Calculated properties

We ran r2SCAN meta-GGA on PdPu (No. 62) and found that its states at Fermi level with spin-orbit coupling is 1.31 per eV per atom.
We ran r2SCAN meta-GGA on CoVSc (No. 74) and found that its density is 5.81 g/cm³.
When Sn2P2S6 (Pc) is calculated with vdW-DF-cx, the lattice constant a is 6.507 Å, the lattice constant b is 7.406 Å, the lattice constant c is 11.133 Å and the cell angle β is 124.32 degrees. Experimentally, it has a = 6.529, b = 7.485, c = 11.317 Å (on the paper's own axes).
When the CaSb(10-10) surface (No. 194) (4.1 Å film) is calculated with GGA-PBEsol (remark: doubtful), the work function is 2.92 eV.
We ran r²SCAN with HSE06 band edges on the H interstitial (H$_{i}$) in Cu$_{2}$BaSe$_{2}$ (No. 62) and found that its zero phonon line (hole capture at charge -1) is 0.86 eV, its relaxation energy (hole capture at charge -1) is 0.30 eV, its classical barrier to nonradiative capture (hole capture at charge -1) is 0.26 eV and its emission peak if radiative (hole capture at charge -1) is 0.56 eV.
We ran r²SCAN+rVV10 on tellurium tetraiodide (No. 2) and found that its energy of formation is -0.13 eV per atom. As measured, TeI4 (phase not stated) has a formation enthalpy of -41.1 kJ/mol, or -0.0852 eV/atom (average from literature data).
When Zr$_{2}$HfN$_{4}$ (No. 63) is calculated with r2SCAN meta-GGA, the electronic permittivity by r2SCAN is 11.14.
We ran r²SCAN shifted to the HSE06 gap on Mg3PtH6 (Cmc21) and found that its computed onset above band gap is 0.41 eV, its onset of direct absorption at 10 per μm is 2.32 eV, its direct absorption at 589 nm is 0.00 per μm and its efficiency of an ideal solar cell 0.5 μm thick by direct absorption is 13.8 %.
When Zr3SiSe (Cmcm) is calculated with OFR2, the volume is 20.4 Å³ per atom.
When a substitutional S impurity at the Sb site (S$_{Sb}$) in Ba$_{2}$HgSbBi (No. 36) (1 in 6) is calculated with r²SCAN+rVV10 (remark: doubtful: it includes the strain energy of another functional's geometry), the substitution energy is -1.69 eV.
We ran r2SCAN meta-GGA on Al$_{4}$Ga$_{3}$MgBa$_{2}$ (No. 115) and found that its elastic constant (C11) is 91.7 GPa, its elastic constant (C12) is 27.8 GPa, its elastic constant (C13) is 32.3 GPa, its elastic constant (C33) is 93.8 GPa, its elastic constant (C44) is 48.4 GPa and its elastic constant (C66) is 41.3 GPa.
When corundum (aluminum oxide) is calculated with r2SCAN meta-GGA, the field gradient Vzz (Al) is 0.54 ×10²¹ V/m², the field gradient's asymmetry (Al) is 0.00, the quadrupole coupling size (Al) is 1.92 MHz, the highest NQR line (Al) is 0.576 MHz, the field gradient Vzz (O) is -3.87 ×10²¹ V/m² and the field gradient's asymmetry (O) is 0.51. In experiments on it, the quadrupole coupling is 2.4 MHz (for Al, for ²⁷Al, by nuclear magnetic resonance, on a single crystal).
When SnPtYLi (No. 216) is calculated with GGA-PBEsol, the lowest optical phonon at the zone centre (negative if imaginary) is 119.0 cm⁻¹, the mean lattice thermal conductivity at 300 K is 3.853 W/(m K), the mean lattice thermal conductivity at 300 K with a single isotope of each element is 3.909 W/(m K), the mean electronic relative permittivity is 19.16, the long-wavelength refractive index (mean over directions) is 4.377 and the birefringence (extraordinary less ordinary index) is 0.000.
We ran HSE06 with spin–orbit coupling on conduction-band electrons in BiLaSr$_{2}$O$_{6}$ (No. 14) and found that its Seebeck coefficient at 300 K (doping 1e+18 per cm³) is -428 μV/K, its Seebeck coefficient at 300 K (doping 1e+19 per cm³) is -236 μV/K, its Seebeck coefficient at 300 K (doping 1e+20 per cm³) is -101 μV/K and its Seebeck coefficient at 300 K (doping 1e+21 per cm³) is -43 μV/K.
When Zn$_{4}$Pd$_{5}$La$_{2}$ (No. 69) is calculated with r2SCAN meta-GGA, the energy of formation is -0.68 eV per atom.
We ran r²SCAN+rVV10 on NaLaI4 (P2/m) and found that its hole mass (at 5° from the normal to the bc plane) is 0.63 m_e, its hole mass (along b) is 2.3 m_e and its hole mass (at 5° from c) is 3.1 m_e.
We ran r²SCAN+U+rVV10 on Bi2CoO3(SO4) (Pbcm) and found that its field gradient Vzz (Co) is 6.34 ×10²¹ V/m², its field gradient's asymmetry (Co) is 0.33, its quadrupole coupling size (Co) is 64.4 MHz, its highest NQR line (Co) is 13.6 MHz, its field gradient Vzz (S) is 0.37 ×10²¹ V/m² and its field gradient's asymmetry (S) is 0.73.
When a ZrGe contact on 6H-SiC (000-1) is calculated with r2SCAN meta-GGA, the interface energy is 1.85 J/m².
We ran r2SCAN meta-GGA on ordered Hf$_{0.5}$Ti$_{0.5}$Si (No. 31) and found that its plasma frequency is 2.51 eV, its rms Fermi velocity is 4.16 ×10⁵ m/s, its resistivity times mean free path is 33.4 ×10⁻¹⁶ Ω m², its lowest plasma frequency is 2.49 eV, its highest plasma frequency is 2.55 eV and its resistivity times mean free path along best axis is 31.3 ×10⁻¹⁶ Ω m².
We ran r2SCAN meta-GGA on Ag2PtO4 (C2/m) and found that its net moment is 0.29 μB per atom.
When Al$_{3}$RbCs$_{2}$F$_{12}$ (No. 166) is calculated with r2SCAN meta-GGA, the mean Bader charge (Cs) is 0.95 e, the mean Bader charge (Rb) is 0.91 e, the mean Bader charge (Al) is 2.64 e and the mean Bader charge (F) is -0.89 e.
We ran r²SCAN+rVV10 on a neutral vacant Tl site (Va$_{Tl}$) in ErPm$_{2}$Tl$_{3}$Te$_{6}$ (No. 12) (site 2a at 0 0 0, Tl-rich) and found that its defect formation energy is 0.63 eV.
We ran r²SCAN+rVV10 on RhSF (P3m1) and found that its field gradient Vzz (Rh) is -2.61 ×10²¹ V/m², its field gradient's asymmetry (Rh) is 0.00, its field gradient Vzz (S) is -11.1 ×10²¹ V/m², its field gradient's asymmetry (S) is 0.00, its quadrupole coupling size (S) is 18.6 MHz and its highest NQR line (S) is 9.30 MHz.
We ran r2SCAN meta-GGA on fergusonite praseodymium niobate and found that its nearest neighbours (Nb–O) is 1.85 Å and its nearest neighbours (Pr–O) is 2.45 Å.
We ran PBE0 on the Mg-Sn pair (Mg$_{In}$–Sn$_{In}$) in bixbyite indium(III) oxide and found that its binding energy (positive if they attract) (Mg_In(0) + Sn_In(+1) → Mg_In–Sn_In(+1)) is 0.17 eV and its binding energy (positive if they attract) (Mg_In(-1) + Sn_In(+1) → Mg_In–Sn_In(0)) is 0.41 eV.
When the (010) surface of IOF3 (P212121) (ending in F over F, I and O, from the bulk band edges) is calculated with HSE06 hybrid DFT, the surface ionization energy is 8.95 eV.
We ran r²SCAN+rVV10 with HSE06 band edges on hexagonal InGaO$_{3}$ (0001) grown on orthorhombic Si$_{2}$N$_{2}$O (100) and found that its valence offset (film less substrate) is -1.38 eV and its conduction offset (film less substrate) is -4.73 eV.
When Bi2Se3 on InSe is calculated with HSE06 with r²SCAN's spin-orbit shift, the computed lower sheet's gap is 2.39 eV.
We ran r²SCAN+rVV10 on α2-Ti$_{3}$Al (0001) deposited on tetragonal Ba$_{2}$TiSi$_{2}$O$_{8}$ (100) (remark: this method failed a lab check: work of separation) and found that its work of separation is 1.47 J/m².
When ThCu$_{2}$Sb$_{2}$ (No. 164) (on the lattice of Na2ThSb2) is calculated with PET-OMat-S (machine-learned potential), the lowest optical phonon at the zone centre (negative if imaginary) is 87.89 cm⁻¹.
We ran r²SCAN+rVV10 on Fd-3m MgAl2O4(100) on Fd-3m CoAl2O4(100), fit 2 and found that its shortest distance across is 1.91 Å.
When WRh$_{2}$O$_{6}$ (No. 136) is calculated with r2SCAN meta-GGA, the bulk over shear modulus is 2.95, the longitudinal sound speed is 6.68 km/s, the transverse sound speed is 3.23 km/s, the mean sound speed is 3.63 km/s, the Debye temperature is 489 K and the minimum lattice thermal conductivity is 1.5 W/(m K).